Q: What does r2SCAN+rVV10 shifted to the HSE06 gap give for K4Ce3PuS8 (potassium cerium plutonium sulfide) (R-3m)?
A: The calculated onset above band gap is 0.05 eV, the onset of direct absorption at 10 per μm is 4.40 eV, the direct absorption at 589 nm is 0.00 per μm and the efficiency of an ideal solar cell 0.5 μm thick by direct absorption is 7.2 %.

Task: estimate the PBEsol result for fluorite-type AuAl2 (under uniaxial strain of +2% in the [110] direction).
Answer: volume 18 Å³ per atom
In the lab, unstrained AuAl2 (Fm-3m) shows a volume of 18.00 Å³/atom (diffraction).

Task: estimate the HISS+SOC result for ZrSi2 (zirconium silicide) (P6422) (in the unit cell of TaSi2).
Answer: calculated band gap 0.0 eV
Measurements on unstrained ZrSi2 (Cmcm) find a band gap of 0 eV (metallic, no gap).

Q: What does r2SCAN give for a (10-10)-oriented surface of YNi2Al3 intermetallic (P6/mmm) (spin-unpolarized)?
A: The work function is 4.3 eV.

Task: estimate the r2SCAN result for Na2Pd(SO4)2 (P-1).
Answer: energy above hull 0.0 meV/atom, cohesive energy 4.27 eV/atom and density 3.23 g/cm³

Task: estimate the r2SCAN result for delafossite LuAgO2.
Answer: rms displacement along one axis at 0 K (Ag) 0.048 Å, rms displacement along one axis at 0 K (Lu) 0.032 Å and rms displacement along one axis at 0 K (O) 0.054 Å

Task: estimate the PET-OMat-S (machine-learned potential) result for NaBaCdSb (sodium barium cadmium antimonide) (P4/nmm).
Answer: elastic constant C11 29.91 GPa, elastic constant C12 16.04 GPa, elastic constant C13 14.91 GPa, elastic constant C33 34.76 GPa and elastic constant C44 -0.56 GPa

Task: estimate the r2SCAN result for natrolite (Na2Al2Si3O10·2H2O).
Answer: elastic constant (C11) 78.1 GPa, elastic constant (C12) 28.4 GPa, elastic constant (C13) 37.4 GPa, elastic constant (C22) 79.8 GPa, elastic constant (C23) 36.8 GPa and elastic constant (C33) 142 GPa

Task: estimate the r2SCAN + SOC result for Pd12PtAu3 (P4/mmm).
Answer: spin magnetisation 0.18 T

Q: What does r2SCAN give for Sc3RhZn3Ge2 (scandium rhodium zinc germanide) (P-62m)?
A: The mean Bader basin volume (Sc) is 11.6 Å³, the mean Bader basin volume (Rh) is 22.4 Å³, the mean Bader basin volume (Zn) is 15.4 Å³ and the mean Bader basin volume (Ge) is 25.2 Å³.

Task: estimate the r2SCAN result for ZnBe3WN4 (zinc beryllium tungsten nitride) (R3m).
Answer: formation energy -0.8 eV per atom

Task: estimate the r2SCAN result for VCoPd intermetallic (I4mm).
Answer: shear modulus 69 GPa and Young's modulus 183 GPa

Task: estimate the PBEsol result for a (001)-oriented surface of Sc6Rh5Ge (scandium rhodium germanide) (Immm) (20.5-Å-thick slab).
Answer: density of states within about 0.2 eV of the Fermi level 0.577 states/eV per atom

Q: What does r2SCAN give for Ba5GaAl5 intermetallic (P-6m2)?
A: The volume is 32 Å³ per atom.

Task: estimate the r2SCAN result for YAmN2 (yttrium americium nitride) (R-3m).
Answer: mean Bader charge (Y) 1.94 e, mean Bader charge (Am) 1.65 e and mean Bader charge (N) -1.79 e

Q: What does rigid-ion Morse (force field) give for Zn2NiO3 (zinc nickel oxide) (P-3m1)?
A: The shear modulus (Hill average) is 114.5 GPa, the Young's modulus (Hill average) is 286.4 GPa, the elastic constant C11 is 347.8 GPa, the elastic constant C12 is 116.4 GPa, the elastic constant C13 is 110.8 GPa and the elastic constant C33 is 353.4 GPa.

Task: estimate the r2SCAN result for a self-trapped electron in Hf2N2Se (P63/mmc) (remark: no self-trapped carrier was found).
Answer: trapping energy 0.00 eV

Q: What does r2SCAN+rVV10 give for Ac5InAs4 (actinium indium arsenide) (Cmcm)?
A: The bulk modulus is 60 GPa.

Task: estimate the r2SCAN+D3(BJ) result for C6H11NO2 (P-1) (under uniaxial strain of +1.5% in the [010] direction) (remark: doubtful: a label or description may not fit the structure that was computed).
Answer: calculated smallest direct gap 5.359 eV

Task: estimate the r2SCAN+rVV10 result for Ce3Pt3Bi4 (I-43d) (at 300 K).
Answer: cubic forces at classical thermal displacements percent of harmonic 23, four phonon percent of heat carrying phonons scattering 5 and tunnelling percent of conductivity 12

Task: estimate the GAM result for TiGe2 (P6222).
Answer: density of states within about 0.2 eV of the Fermi level 0.451 states/eV per atom

Task: estimate the r2SCAN result for SrLaY2S4 (strontium lanthanum yttrium sulfide) (P2/m).
Answer: interband ε2 (0.5 eV) 35, interband ε2 (0.75 eV) 12, interband ε2 (1 eV) 4.2, interband ε2 (1.25 eV) 2.1, interband ε2 (1.5 eV) 1.5 and interband ε2 (2 eV) 1.9

Task: estimate the HSE06 result for In3GaBi4 (I-42m).
Answer: density of states within about 0.2 eV of the Fermi level 0.026 states/eV per atom

Task: estimate the optB88-vdW result for a neutral O interstitial defect (O_{i}) in SnGe2Te3 (P3m1) (supercell size: 24 atoms, reference: pure elements) (remark: doubtful: it includes the strain energy of another functional's geometry).
Answer: formation energy -0.8 eV

Q: What does r2SCAN give for Sr2AgSn2 intermetallic (C2/m)?
A: The electrons per atom (filled shells, Ag 4d) is 9.8, the band centre from the Fermi level (filled shells, Ag 4d) is -4.78 eV, the electrons per atom (filled shells, Sn 5s) is 1.6, the band centre from the Fermi level (filled shells, Sn 5s) is -7.08 eV, the electrons per atom (filled shells, Sn 5p) is 3.6 and the band centre from the Fermi level (filled shells, Sn 5p) is -1.68 eV.

Task: estimate the r2SCAN with HSE06 band edges result for the O self-interstitial (O_{i}) in dolomite CaMg(CO3)2 (under the most favorable growth conditions for the defect) (remark: further charges may be stable).
Answer: formation energy with Fermi level in mid gap 2.06 eV

Q: What does r2SCAN give for Ca3Ni6As5 (calcium nickel arsenide) (Pmmn)?
A: The electrons per atom (filled shells, Ni 3d) is 8.9, the band centre from the Fermi level (filled shells, Ni 3d) is -1.97 eV, the electrons per atom (filled shells, As 4s) is 1.7, the band centre from the Fermi level (filled shells, As 4s) is -11.82 eV, the electrons per atom (filled shells, As 4p) is 4.1 and the band centre from the Fermi level (filled shells, As 4p) is -3.99 eV.

Task: estimate the r2SCAN+rVV10 with HSE06 band edges result for P-3m1 CaMg2As2(0001) on Fd-3m Si(110), fit 3.
Answer: valence offset (film less substrate) -0.475 eV and conduction offset (film less substrate) 0.251 eV

Q: What does HSE06 give for LiSn(NH2)3 (P21/c)?
A: The electronic permittivity is 3.22, the refractive index is 1.79, the birefringence is 0.032, the reflectance below the gap is 0.081 and the electronic polarisability is 11.7 Å³ per formula unit.

Q: What does PBEsol give for KScO2 (potassium scandium oxide) (P4/nmm)?
A: The lowest optical phonon at the zone centre (negative if imaginary) is 101.8 cm⁻¹, the mean lattice thermal conductivity at 300 K is 5.276 W/(m K), the lattice thermal conductivity across the c axis at 300 K is 6.202 W/(m K), the lattice thermal conductivity along the c axis at 300 K is 3.425 W/(m K) and the mean lattice thermal conductivity at 300 K with a single isotope of each element is 5.296 W/(m K).

Q: What does r2SCAN give for Y4Rh2Ga intermetallic (R-3m)?
A: The permittivity at 633 nm (ε1) is -0.67 and the permittivity at 633 nm (ε2) is 11.

Q: What does r2SCAN give for Ba5Au2O8 (barium gold oxide) (I4/mmm)?
A: The highest mode slope is 5.3 cm-1/GPa, the highest mode Gruneisen parameter is 0.85, the least Gruneisen parameter of modes from 50 cm-1 is -0.1 and the bulk modulus is 89 GPa.